crystal & space group & system & measured & theory & remark & result \\
\hline
K2CdSe2O6 & R-3m & - & - & DFT-r2SCAN & - & bulk over shear modulus 2.24; longitudinal sound speed 4.40 km/s; transverse sound speed 2.33 km/s; mean sound speed 2.60 km/s; Debye temperature 307 K; minimum lattice thermal conductivity 0.79 W/(m K) \\
praseodymium oxytelluride & I4/mmm & - & - & r2SCAN+rVV10 & - & formation energy -3.2 eV/atom \\
MnAl5 & P21/m & neutral Al vacancy (site 4 of 4), 36-atom cell & - & DFT (LDA) & - & density of states within about 0.4 eV of the Fermi level 0.485 states/eV per atom; spin polarisation near the Fermi level -27.36 %; net spin moment of the cell 10.13 μB; largest spin moment on one atom 2.279 μB \\
La2Rh3Si5 & Ibam & - & - & DFT-r2SCAN & - & mean Bader basin volume (La) 19.8 Å³; mean Bader basin volume (Rh) 19.7 Å³; mean Bader basin volume (Si) 15.3 Å³ \\
Pt5Cr & P4/mmm & - & - & DFT (LDA) & - & density of states within about 0.2 eV of the Fermi level 1.373 states/eV per atom; spin polarisation near the Fermi level 5.75 %; largest spin moment on one atom 0.663 μB \\
SnIrNiLaP & P4/nmm & - & - & DFT-r2SCAN & - & wavelength (dip in reflectance) 550 nm; reflectance (dip in reflectance) 43 % \\
tungsten mononitride deposited on 3C-SiC(001) & - & - & WN on SiC (4H): Schottky barrier for electrons 0.91 eV (n-type, before anneal) & r2SCAN with HSE06 band edges & this method failed its lab check & electron barrier 0.23 eV; hole barrier 1.99 eV \\
dicobalt nitride & P4_2/mnm & - & Co2N (Pnnm): volume 9.52 Å³/atom (diffraction) & PET-OMat-S (machine-learned potential) & - & volume 9 Å³/atom \\
Fe3Mg2P & R-3m & - & - & PET-OMat-S (machine-learned potential) & not the ground state & elastic constant C44 66.01 GPa; Poisson's ratio (Hill average) 0.200 \\
MgZn2-type Ru2Gd & - & - & - & revPBE+D3 & - & volume 17 Å³/atom \\
helium & Pm-3n & - & - & RS-DDH & - & computed band gap 24.2 eV \\
ScLa3Te6 & Pnnm & - & - & r2SCAN+rVV10 & - & electron mass (along c) 0.29 m_e; electron mass (along b) 0.47 m_e; electron mass (along a) 0.65 m_e \\
AlGa6AsSb6 & R3m & neutral aluminum antisite on the antimony site (Al_Sb) (site 5 of 6), 42-atom cell & - & DFT-HSE06 & - & density of states within about 0.4 eV of the Fermi level 0.151 states/eV per atom \\
PbO & Pmn21 & at 300 K & - & r2SCAN+rVV10 & - & cubic forces at classical thermal displacements percent of harmonic 19; four phonon percent of heat carrying phonons scattering 12; tunnelling percent of conductivity 5 \\
Hf5C2 & R-3m & - & - & DFT-r2SCAN & - & density 12.73 g/cm³; energy above competing phases 30 meV/atom; cohesive energy 7.35 eV/atom; states at Fermi level 0.46 per eV per atom \\
RuLa6Br10 & P-1 & - & - & r2SCAN+rVV10 & - & volume 33 Å³/atom \\
Pu2HCl3 & C2/m & - & - & r2SCAN+U & - & states at the Fermi level 0.72 per eV per atom \\
C30H22N2O2S4 & P-1 & - & - & r2SCAN+rVV10 & - & formation energy -0.1 eV/atom \\
Gd2SiO7C & P-1 & - & - & DFT-r2SCAN & - & mean Bader basin volume (Gd) 14.1 Å³; mean Bader basin volume (Si) 2.8 Å³; mean Bader basin volume (C) 2.8 Å³; mean Bader basin volume (O) 13.7 Å³ \\
SrAl2Ge2 & P-3m1 & holes & - & r2SCAN + spin-orbit coupling & The undoped crystal's own electrons and holes change the coefficient by 10 μV/K or more up to 10²⁰ per cm³ at 300 K, up to 10²⁰ at 600 K and up to 10²⁰ at 900 K, and the second set's often at heavier doping and lower temperature too. Those values, of which some even have their sign reversed, hang on the overlap, and on giving electrons and holes the same relaxation time. r2SCAN can close a real gap. HSE06 gives these bands no gap & highest power factor over relaxation time (300 K) 4.2 ×10¹⁰ W/(m K² s); highest power factor over relaxation time (600 K) 15 ×10¹⁰ W/(m K² s); highest power factor over relaxation time (900 K) 28 ×10¹⁰ W/(m K² s) \\
HfZrN2 & P63/mmc & - & - & DFT-r2SCAN & - & rms displacement along one axis at 0 K (Hf) 0.027 Å; rms displacement along one axis at 0 K (Zr) 0.030 Å; rms displacement along one axis at 0 K (N) 0.049 Å \\
V3Mo3Sb2 & R32 & - & - & DFT-r2SCAN & - & phonon-limited resistivity at 300 K 32 μΩ cm \\
CaMgAsO4F & C2/c & magnesium vacancy defect (Vac_Mg), in the growth that favours it most & - & r2SCAN with HSE06 band edges & - & formation energy with Fermi level in mid gap 2.57 eV \\
Ba2CuO3 & Immm & -1.5% biaxial strain in the (001) plane & - & DFT-PBEsol & - & lowest optical phonon at the zone centre (negative if imaginary) 90.23 cm⁻¹ \\
Pd4YRaGe2Si2 & P4/mmm & - & - & DFT-r2SCAN & - & volume 20 Å³/atom \\
CoMn3Hf4 & P2/m & - & - & DFT-r2SCAN & - & sizes of spin moments (with spin-orbit coupling, Co) 1.49 μB \\
TiY4O4Se4 & C2/m & - & - & DFT-r2SCAN & - & energy above hull 0.0 meV/atom; cohesive energy 6.22 eV/atom; density 5.24 g/cm³ \\
Y6CuSe3S2 & C2/m & - & - & DFT-r2SCAN & metallic, and in good metals electrons carry most of the heat & bulk over shear modulus 1.62; longitudinal sound speed 5.10 km/s; transverse sound speed 2.97 km/s; mean sound speed 3.29 km/s; Debye temperature 344 K; minimum lattice thermal conductivity 0.76 W/(m K) \\
NaMn2Ge2 & I4/mmm & - & - & DFT-r2SCAN & - & lead of parallel spins over the best other order -165 meV per magnetic atom \\
Al4Pt2RhAg & P4mm & - & - & PET-OMat-S (machine-learned potential) & - & lowest optical phonon at the zone centre (negative if imaginary) 50.86 cm⁻¹ \\
WCr7Cs24O28 & P1 & - & - & DFT-HSE06 & - & density 4.83 g/cm³; energy above competing phases 28 meV/atom \\
Y2CSe & P6_3/mmc & - & - & DFT-r2SCAN & - & shear modulus 72.6 GPa; Young's modulus 177 GPa; Poisson ratio 0.22; density 5.49 g/cm³; hydrostatic bulk modulus 104 GPa; universal anisotropy index 0.02 \\